Computed values

* monoclinic ordered Sc0.25Ga0.75N in Cm, v_Sc migration, ion charge: 3, path: the easiest: HSE06 on a learned potential's paths barrier height for migration 1.04 eV
* cubic V3CuN in Pm-3m: DFT-HSE06 cell volume per atom 11 A^3/atom
* hexagonal Zr2AgZn6 in P6/mmm: SevenNet-0 (machine-learned potential) polycrystalline shear modulus in the Voigt-Reuss-Hill approximation 22.55 GPa, Young's modulus (Voigt–Reuss–Hill average) 62.48 GPa, elastic tensor component C11 133.0 GPa, elastic tensor component C12 80.15 GPa, elastic tensor component C13 76.54 GPa, elastic tensor component C33 98.94 GPa
* Bi25GaO39 in P1: DFT-HSE06 calculated band gap 3.4 eV
* monoclinic CH3KO4S in P21/c: r2SCAN+rVV10 main component V_zz of the EFG tensor at K 1.49 ×10²¹ V/m², η_Q(K) 0.69, K quadrupolar coupling constant C_Q (absolute value) 2.17 MHz, maximum potassium nuclear quadrupole resonance (NQR) frequency 1.17 MHz, main component V_zz of the EFG tensor at C 5.07 ×10²¹ V/m², η_Q(C) 0.07
* monoclinic CaZn2IrO6 in C2/c: DFT-r2SCAN average Bader charge of Ca 1.59 e, average Bader charge of Zn 1.36 e, average Bader charge of Ir 2.29 e, average Bader charge of O -1.10 e
* trigonal SrV2F6 in P-31m, temperature: 300 K: r2SCAN+U median mean free path Λ of thermal energy carriers 17 nm, median v_g of heat-carrying phonons 2.3 km s⁻¹, median lifetime of the phonons responsible for heat conduction 6.1 ps
* CuAl3P2Se2 in P-4m2: DFT-r2SCAN electron mass m* in the basal (ab) plane 0.31 mₑ, electron effective mass along c 6.4 mₑ
* rhombohedral Ga2O3 in R3m: DFT-HSE06 (remark: doubtful: it includes the strain energy of another functional's geometry) E_form -1.9 eV/atom; vs observed: Ga2O3 (monoclinic beta, C2/m): formation enthalpy = -1090 kJ/mol
* rhombohedral MgPdF6 in R-3, temperature: 300 K: DFT-r2SCAN phonon frequency below which 50% of the heat is carried 67 cm-1, phonon frequency below which 90% of the heat is carried 153 cm-1
* tetragonal KRu2P2 in I4/mmm: DFT-r2SCAN average Bader charge of K 0.80 e, average Bader charge of Ru -0.02 e, average Bader charge of P -0.39 e
* junction between AgSb0.25Ta0.75O3 and potassium niobate grown on SrTiO3(001): a dielectric-dependent hybrid+SOC hole barrier from AgSb0.25Ta0.75O3 into KNbO3 0.436 eV, calculated bandgap of AgSb0.25Ta0.75O3 3.49 eV, calculated bandgap of KNbO3 2.98 eV
* monoclinic Ag3SbCl2F6 in C2/m: DFT-r2SCAN electron effective mass at 21° from [101] 0.44 mₑ, electron m* (∥ b) 0.52 mₑ, electron effective mass at 31° from [10−1] 0.69 mₑ
* amorphous Ta74Si18Ge8 oxide: r2SCAN+rVV10 (remark: a learned potential made the glass; this method failed its lab check; its conductivities tend to be low) thermal conductivity (Allen-Feldman, 600 K) 0.734 W/m-K
* monoclinic K2Tl(CO3)2 in C2/m: DFT-r2SCAN average Bader charge of K 0.88 e, average Bader charge of Tl 1.19 e, average Bader charge of C 2.31 e, average Bader charge of O -1.26 e
* Sc5Pd4Si6 in Immm, (011) surface, ending in ScSi over Sc: DFT-r2SCAN work function 3.2 eV
* monoclinic BaCoTaO5 in C2/c: DFT-HSE06 calculated band gap 2.7 eV
* orthorhombic Zr3PdPt2Ga2Al in Amm2: DFT-r2SCAN PDOS(E_F) of zirconium 4d orbitals per eV per atom of Zr 0.38, PDOS(E_F) of palladium 4d orbitals per eV per atom of Pd 0.068, PDOS(E_F) of platinum 5d orbitals per eV per atom of Pt 0.13, PDOS(E_F) of gallium 4s orbitals per eV per atom of Ga 0.015, PDOS(E_F) of gallium 4p orbitals per eV per atom of Ga 0.12, PDOS(E_F) of aluminum 3p orbitals per eV per atom of Al 0.098
* hcp Al, under 5 GPa pressure: DFT (LDA) calculated band gap 0.0 eV; vs observed: Al (phase not stated) at ambient pressure: band gap = 0 eV (a metal, no gap)
* Lu3ScO6 in R-3, Zr on Sc's site, site 3b at 0 0 0.5, in the growth that favours it most: r2SCAN with HSE06 band edges (remark: further charges may be stable) E_f(q = +1, E_F = E_VBM) -4.26 eV, E_f(q = 0, E_F = E_VBM) 0.87 eV, E_f(q = -1, E_F = E_VBM) 6.21 eV, E_f(q = -2, E_F = E_VBM) 12.13 eV, E_f(q = -3, E_F = E_VBM) 18.03 eV
* Ba4As2O in I4mm: r2SCAN+rVV10 pressure derivative of the band gap -41.3 meV/GPa, calculated volumetric deformation potential of the energy gap 1.74 eV, calculated slope of the minimum direct gap vs. ln(V/V_0) 1.74 eV, bulk modulus under hydrostatic loading 42.0 GPa
* hexagonal PuAgSn in P63/mmc: DFT-r2SCAN average Bader volume per Pu atom 22.6 Å³, average Bader volume per Ag atom 21.8 Å³, average Bader volume per Sn atom 26.5 Å³
* tetragonal ScVSi in P4/nmm: DFT-r2SCAN nearest-neighbour V–Si distance 2.54 Å, nearest-neighbour Sc–Si distance 2.75 Å
* tetragonal ordered Mg0.5Zn0.5Te in P-4m2, antisite Zn on the Mg sublattice (Zn_Mg), optimal growth conditions for forming the defect: r2SCAN+rVV10 with HSE06 band edges E_f(q = +2, E_F = E_VBM) 0.97 eV, E_f(q = +1, E_F = E_VBM) 0.34 eV, E_f(q = 0, E_F = E_VBM) -0.01 eV
* monoclinic Bi2Ti4O11 in C2/c, Bi vacancy defect (v_Bi): r2SCAN with HSE06 band edges (1+/3-) defect level above the top of the valence band 1.24 eV, (1+/3-) defect level below the bottom of the conduction band 2.36 eV
* tetragonal B4NAs2Sb in I-42m, under 0.5 GPa pressure: DFT-PBEsol (remark: without LO-TO splitting) maximum zone-center phonon frequency (no LO-TO splitting) 845 cm-1
* orthorhombic Ir2Ni in Immm: DFT-PBEsol mean density of states in a window of roughly ±0.2 eV centred on E_F 1.097 states/eV per atom, average band velocity magnitude at E_F 3.693 10⁵ m/s
* monoclinic ZnBe2Se3 in Cc: DFT-HSE06 calculated band gap 3.5 eV
* normal spinel Mg2TiO4 in Fd-3m, Mg vacancy, in the growth that favours it most: r2SCAN with HSE06 band edges E_f(q = +3, E_F = E_VBM) 2.76 eV, E_f(q = -1, E_F = E_VBM) 6.04 eV, E_f(q = -2, E_F = E_VBM) 7.96 eV
* In3UBr7 in P1: r2SCAN+U total magnetic moment per atom 0.2 μB per atom
* hexagonal tungsten diboride (0001) grown on cubic copper(111), fit 3: r2SCAN+rVV10 separation work 4.31 J/m2, shortest nearest-neighbor distance across the interface 2.48 Å, contact potential across the interface -0.0397 eV
* As_Si at the WSi2(110)/Si(111) interface, 1.95 × 10¹⁴ atoms per square centimeter: DFT-r2SCAN (remark: an idealized interface; this method failed its lab check) electron barrier change due to interface doping, Φ_Bn(doped) − Φ_Bn(clean) -0.26 eV